DFT results

orthorhombic ZrPbO3, point defect Pb(Zr) by DD-RSH-CAM -> (0/-2) charge transition level above the VBM 2.47 eV, (0/-2) charge transition level below the CBM 1.90 eV
AlRh5Nb2 (space group Pbam) by DFT-r2SCAN -> modulus of rigidity 111 GPa, Young modulus 290 GPa, ν 0.30, density ρ 10.4 g/cm³, hydrostatic bulk modulus 247 GPa, AU 0.26
C2HgN2S2 (space group C2/m), at 1.5 GPa by PET-OMAD-S+D3(BJ) (machine-learned potential) (remark: without LO-TO splitting) -> ω_max(Γ) 2090 cm⁻¹ [experiment: C2HgN2S2 (C2/m) at ambient pressure: highest zone-centre phonon = 2112 cm⁻¹ (Raman spectroscopy)]
NbOClBr2 (space group C2), -0.8% uniaxial strain along [100] by r2SCAN+D3(BJ)-ATM -> E(ε) − E(0) 0.106 meV atom⁻¹, σ_uniaxial (tensile > 0) -0.170 GPa
FeCuF6 (space group Fm-3m) by r2SCAN+U -> elastic tensor component C11 279 GPa, elastic tensor component C12 33.9 GPa, elastic tensor component C44 30.4 GPa
corundum-type Nb2Mg4O9, neutral point defect Vac(Nb), Nb-rich by DFT-r2SCAN -> formation enthalpy 15.32 eV
C8H7BrO3 (space group C2/c) by r2SCAN+rVV10 -> density of states effective mass for electrons 9.0 m₀, 300 K effective density of conduction-band states NC 6.7e+20 per cm³, CB1–CB2 separation 0.00 eV, effective hole mass 4.8 m₀, DOS effective mass m*_DOS (holes) 6.3 m₀, NV (300 K) 4e+20 per cm³
Ba2MgAu3Ge4 (space group P-4m2) by DFT-r2SCAN -> per-atom electron population of the occupied Ba(5p) states 6.0, mean energy of the filled barium 5p states measured from the Fermi level -13.38 eV, per-atom electron population of the occupied Au(5d) states 9.6, mean energy of the filled gold 5d states measured from the Fermi level -4.89 eV, per-atom electron population of the occupied Ge(4s) states 1.7, mean energy of the filled germanium 4s states measured from the Fermi level -8.17 eV